DFT results

1. monoclinic MoTe₂, ultrathin sheet, 1-layer-thick film: LDA density of states within about 0.2 eV of the Fermi level 0.269 states/eV per atom
2. Cs₃YF₆ (#2): HSE calculated least direct gap 8.28 eV
3. K2Nb2Si3O12 (P213): GGA-PBEsol net magnetic moment 0.00 μB per atom
4. NaSbBr₆ (#84): r2SCAN+rVV10 density 4.20 g/cm³, energy above competing phases -21 meV/atom, cohesive energy 2.41 eV/atom
5. CrNi₄Cu₂Si (#139): GGA-PBE density 8.03 g/cm³, energy above competing phases 131 meV/atom, cohesive energy 4.45 eV/atom, states at Fermi level 0.79 per eV per atom
6. Sb₃AsO₂S₄ (#4): r2SCAN+D4 (remark: or more) electron mass in the heaviest direction 50 mₑ
7. Sr6Pd3P5 (Cm): r2SCAN, from the Fermi surface mean plasma frequency 2.29 eV
8. BiHfO₃F (#7): HSE net magnetic moment 0.00 μB per atom
9. Sb4C3 (R-3m): GGA-PBEsol elastic constant C33 77.48 GPa, elastic constant C44 23.37 GPa, Poisson's ratio (Hill average) 0.237, longitudinal speed of sound in a polycrystal 4.101 km/s, transverse speed of sound in a polycrystal 2.408 km/s, elastic Debye temperature 301.5 K
10. Ta₆Nb₂Hg₃C₄ (#164): r²SCAN formation energy -0.49 eV per atom
11. ordered GeS₀.₅Se₀.₅ (#31): HSE calculated smallest direct gap 1.746 eV [lab value: GeS0.5Se0.5 (alloy, Pnma): smallest direct gap 1.38 eV (polarised absorption and photoreflectance)]
12. B2 CoAl, -1% uniaxial strain parallel to [001]: GGA-PBEsol resistivity times mean free path, ρλ (along c) 17.96 10⁻¹⁶ Ω m², energy relative to the unstrained cell 0.911 meV/atom, uniaxial stress, positive in tension -2.595 GPa